CuK₂HCl₆ (P2₁/c); r2SCAN+rVV10; hole mass 11° off the ab-plane normal 3.4 m₀; hole effective mass along the b axis 13 m₀; hole mass 11° off the a-axis 39 m₀
BeCN₂ (I4̄2d), vacancy on the nitrogen sublattice (VN); r2SCAN with HSE06 band edges (remark: further charges may be stable); ε(+/0) − E_v 4.05 eV; E_c − ε(+/0) 1.75 eV
Cu₂Ba₃Cs₂Sb₂S₁₀ (P1̄), tin dopant on an antimony site (SnSb), sublattice concentration 1/4; M05-2X (remark: doubtful); theoretical max. energy gap near E_F 2.602 eV; theoretical HOMO-LUMO gap 2.602 eV
Pd5ZnSe (P4/mmm); DFT (r2SCAN); ω_max 252 1/cm; ⟨ω_ph⟩ 137 1/cm; Debye temperature from the first moment of the phonon density of states 263 K; max. phononic bandgap width 0 1/cm; zero-point energy correction 25.5 meV atom⁻¹; c_v at 298 K 0.248 kJ/(kg K)
Ta₄CaSe₈ (R3̄m); DFT (r2SCAN); wavelength of the dip in reflectivity 480 nm; minimum reflectance of the dip 17 %
vanadium nitride (100) [Fm3̄m]/dicobalt silicide (001) [Pnma]; r2SCAN+rVV10; separation work 2.47 J/m^2; minimum distance across the interface d_min 1.85 angstrom; CPD -1.14 eV
AlNi₃Ta₂ (P6₃/mmc); DFT (r2SCAN); unsigned quadrupole coupling constant (QCC) of Ni 6.02 MHz; highest Ni NQR frequency 3.39 MHz; main component V_zz of the EFG tensor at Al -0.66 ×10²¹ V/m²; (V_xx − V_yy)/V_zz at the Al site 0.00; unsigned quadrupole coupling constant (QCC) of Al 2.33 MHz; highest Al NQR frequency 0.699 MHz
Pd₂Si (R3̄m); DFT (PBEsol); atomic volume 14.5 Å3/atom; vs expt.: Pd2Si (P-62m): volume 13.94 Å³/atom (diffraction)
Ga₅Rh₂Ba (Immm); DFT (r2SCAN); second-order elastic constant C11 106 GPa; second-order elastic constant C12 44.5 GPa; second-order elastic constant C13 4.1 GPa; second-order elastic constant C22 113 GPa; second-order elastic constant C23 27.4 GPa; second-order elastic constant C33 65.9 GPa
Ga₂ZnNiLa (I4̄m2); DFT (r2SCAN); minimum optical phonon frequency ω_min at the Γ point (imaginary modes negative) 39.06 1/cm
ordered MgTe₀.₇₅Se₀.₂₅ (R3m), hole-type charge carriers; HSE06 with spin–orbit coupling; thermopower at 600 K for a doping level of 1e+18 cm⁻³ 542 μV/K; thermopower at 600 K for a doping level of 1e+19 cm⁻³ 346 μV/K; thermopower at 600 K for a doping level of 1e+20 cm⁻³ 170 μV/K; thermopower at 600 K for a doping level of 1e+21 cm⁻³ 86 μV/K
Sr₃STe₂ (P3̄m1); DFT (PBEsol); theoretical band gap 1.48 eV
calcium peroxide (001) [I4/mmm]/Cu₃VS₄(100) [P4̄3m]; r2SCAN+rVV10; minimum distance across the interface d_min 1.85 angstrom
YSeF (P21/m), O on F's site, site 2e at 0.55 0.25 0.04, in the growth that favours it most; r2SCAN with HSE06 band edges; E_f(q = 0, E_F = E_VBM) 1.38 eV; E_f(q = -1, E_F = E_VBM) 1.42 eV
MnAl (Pmma), (100) surface, 21.3 Å film; DFT (r2SCAN); DOS near E_F (about ±0.2 eV) 0.529 states/eV per atom; spin polarisation of the electronic states near the Fermi level -36.84 %; largest local spin magnetic moment μ_spin 3.785 Bohr magnetons
Ca₃Ge₂As₄ (P2₁/c), sulfur dopant on an arsenic site (SAs), 4e site at (0.0, 0.56, 0.75), most favorable growth conditions for the defect; r2SCAN with HSE06 band edges (remark: further charges may be stable); defect formation energy at mid-gap 1.08 eV
TlNa₃O₂ (Pnma), electron transport; HSE06 with spin–orbit coupling; maximum power factor divided by relaxation time at 300 K 7.7 ×10¹⁰ W/(m K² s); maximum power factor divided by relaxation time at 600 K 17 ×10¹⁰ W/(m K² s); maximum power factor divided by relaxation time at 900 K 26 ×10¹⁰ W/(m K² s)
SnZrTe₄ (Cmc2₁), uniaxial [010] strain of +2.25%; r2SCAN+D3(BJ); atomic volume 32.4 Å3/atom
SrSeHBr (C2/m); r2SCAN+rVV10; hole effective mass along the b axis 1.3 m₀; m_h* along a 14 m₀
Pd₄RhLa (Cmmm); DFT (r2SCAN); R(450 nm) 57 %; R(550 nm) 58 %; R(633 nm) 60 %; R(650 nm) 60 %
Na₂HPO₄·H₂O (P1̄), at T = 300 K; DFT (r2SCAN); cutoff frequency for 50% of the phonon heat transport 57 1/cm; cutoff frequency for 90% of the phonon heat transport 168 1/cm
BiY₃Se (Pnma); r2SCAN+rVV10; Y 4d PDOS per atom integrated over occupied states 2.2; centroid of the occupied Y 4d PDOS (E_F = 0) -2.13 eV; Bi 6s PDOS per atom integrated over occupied states 1.6; centroid of the occupied Bi 6s PDOS (E_F = 0) -11.34 eV; Bi 6p PDOS per atom integrated over occupied states 3.8; centroid of the occupied Bi 6p PDOS (E_F = 0) -2.97 eV
NiCr2TiO6 (R3); r2SCAN+U; m* of holes parallel to the (001) plane 8.6 m₀; c-axis hole mass m_h,c 5.2 m₀
PtY₄ (I4̄2d); DFT (r2SCAN); Y magnetic moment 0.08 Bohr magnetons